compound  space group  case  lab value  functional  result
fergusonite YNbO4  C2/c  -  -  PBEsol  isotropically averaged linear thermal expansion coefficient (TEC) at 300 K 8.098 10⁻⁶/K; overall Grueneisen parameter (T = 300 K) 1.423; isobaric heat capacity at 300 K 115.14 J/(mol K); entropy at 298.15 K 111.30 J/(mol K)
CuAuBr$_4$  P4$_2$/m, No. 84  -  -  PET-MAD, harmonic (on a structure that the potential relaxed and DFT didn't)  upper edge divided by lower edge of the lowest-frequency gap in the phonon spectrum computed with a machine-learning force field (1 without a gap) 1.3; ZPE (MLIP) 21.2 meV atom⁻¹; vibrational entropy at 298 K by a learned potential 276.6 J/(mol K); harmonic vibrational heat capacity at T = 298 K using a machine-learning force field (MLFF) 144.6 J/(mol K)
CuIr  P-6m2  -  -  PBEsol  lowest q = 0 optical phonon frequency ν$_{opt}$ (minus sign if imaginary) 106.2 cm^-1; isotropically averaged linear thermal expansion coefficient (TEC) at 300 K 8.943 10⁻⁶/K; basal-plane linear expansion coefficient α$_⊥$ at 300 K 6.977 10⁻⁶/K; linear thermal expansivity along c at 300 K 12.87 10⁻⁶/K; overall Grueneisen parameter (T = 300 K) 2.267; isobaric heat capacity at 300 K 50.08 J/(mol K)
zinc-blende SiGe  F-43m  -  -  PBEsol  isotropically averaged linear thermal expansion coefficient (TEC) at 300 K 4.134 10⁻⁶/K; overall Grueneisen parameter (T = 300 K) 0.599; isobaric heat capacity at 300 K 43.18 J/(mol K); entropy at 298.15 K 51.26 J/(mol K)
half-Heusler LuNiSb  F-43m  -  -  PBEsol  lowest q = 0 optical phonon frequency ν$_{opt}$ (minus sign if imaginary) 161.4 cm^-1; isotropically averaged linear thermal expansion coefficient (TEC) at 300 K 10.25 10⁻⁶/K; overall Grueneisen parameter (T = 300 K) 1.644; isobaric heat capacity at 300 K 72.66 J/(mol K); entropy at 298.15 K 107.04 J/(mol K)
Li$_2$ErBiTe$_4$  R$\bar{3}$m, No. 166  -  -  PBEsol, harmonic  PBEsol first phonon gap edge ratio (upper/lower, 1 if gapless) 1.13; zero-point vibrational energy calculated with PBEsol 21.1 meV atom⁻¹; PBEsol vibrational entropy S$_{vib}$ at 298 K 348.8 J/(mol K); constant-volume heat capacity at 298 K (PBEsol, harmonic approximation) 193.6 J/(mol K)
K2BaTe2  P-3m1  -  -  a learned potential, quasi-harmonic to first order, at constant pressure, on a structure that the potential relaxed and DFT didn't  constant-pressure heat capacity at 300 K from a machine-learning potential 125.0 J/(mol K)
Sc$_2$S$_3$  Fddd, No. 70  -  standard entropy 29.5 cal/(mol K) (298 K)  self-consistent phonons (a learned potential corrected by r2SCAN, on DFT's structure as the potential relaxed it when warm)  dynamical stabilization temperature (SCPH, r2SCAN-corrected potential) 0.0 K; static frequency of the softest cell-doubling mode at 300 K (SCPH, r2SCAN-corrected potential) 50 cm^-1; static-limit frequency of the softest q = 0 optical phonon at 300 K from SCPH with a machine-learned force field corrected to r²SCAN 80 cm^-1; lowest static phonon frequency in the supercell at 300 K (SCPH, r2SCAN-corrected potential) 50 cm^-1; vibrational entropy at 300 K by SCPH in a potential corrected to r2SCAN 128.0 J/(mol K); F$_{vib}$(300 K, SCPH, r2SCAN-corrected MLIP) 6.3 meV atom⁻¹
Al$_3$NAs$_2$  I$\bar{4}$m2, No. 119  -  -  PBEsol  lowest q = 0 optical phonon frequency ν$_{opt}$ (minus sign if imaginary) 78.60 cm^-1; isotropically averaged linear thermal expansion coefficient (TEC) at 300 K 4.782 10⁻⁶/K; overall Grueneisen parameter (T = 300 K) 0.679; isobaric heat capacity at 300 K 125.76 J/(mol K); entropy at 298.15 K 139.56 J/(mol K)
L21 ScCu$_2$Ga  -  -  -  PBEsol  lowest q = 0 optical phonon frequency ν$_{opt}$ (minus sign if imaginary) 121.8 cm^-1; isotropically averaged linear thermal expansion coefficient (TEC) at 300 K 16.08 10⁻⁶/K; overall Grueneisen parameter (T = 300 K) 2.074; isobaric heat capacity at 300 K 98.24 J/(mol K); entropy at 298.15 K 141.28 J/(mol K)
CuInTe$_2$  I$\bar{4}$2d, No. 122  P = 3 GPa  CuInTe2 (I-42d) at ambient pressure: linear thermal expansion coefficient 7.1 10⁻⁶/K, standard entropy 180.8 J/(mol K) (298 K, integrated from measured Cp, low-temperature calorimetry)  PBEsol  lowest q = 0 optical phonon frequency ν$_{opt}$ (minus sign if imaginary) 40.35 cm^-1; isotropically averaged linear thermal expansion coefficient (TEC) at 300 K 3.412 10⁻⁶/K; overall Grueneisen parameter (T = 300 K) 0.467; isobaric heat capacity at 300 K 96.24 J/(mol K); entropy at 298.15 K 169.96 J/(mol K)
CaCuSb  P$\bar{6}$2m, No. 189  -  -  PBEsol, quasi-harmonic to first order, at constant pressure  molar heat capacity C$_p$ at 300 K using the PBEsol functional 75.0 J/(mol K)
Ti$_3$ReB$_6$  Amm2, No. 38  -  -  PBEsol, quasi-harmonic to first order, at constant pressure  molar heat capacity C$_p$ at 300 K using the PBEsol functional 162 J/(mol K)
GeP  P4/mmm, No. 123  -  GeP (C2/m): standard entropy 63 J/(mol K) (298.15 K)  a learned potential, harmonic, on a structure that the potential relaxed and DFT didn't  upper edge divided by lower edge of the lowest-frequency gap in the phonon spectrum computed with a machine-learning force field (1 without a gap) 1.44; ZPE (MLIP) 37.5 meV atom⁻¹; vibrational entropy at 298 K by a learned potential 59.8 J/(mol K)
BiSBr  Pnma, No. 62  -  standard entropy 134 J/(mol K) (at 298 K, from decomposition pressures)  PBEsol, harmonic  PBEsol first phonon gap edge ratio (upper/lower, 1 if gapless) 1.06; zero-point vibrational energy calculated with PBEsol 23.6 meV atom⁻¹; PBEsol vibrational entropy S$_{vib}$ at 298 K 128.1 J/(mol K)
TiMo2B6  R-3m  -  -  PET-OMAD-S (machine-learned potential)  isotropically averaged linear thermal expansion coefficient (TEC) at 300 K 6.534 10⁻⁶/K; overall Grueneisen parameter (T = 300 K) 1.493; isobaric heat capacity at 300 K 149.04 J/(mol K); entropy at 298.15 K 127.71 J/(mol K)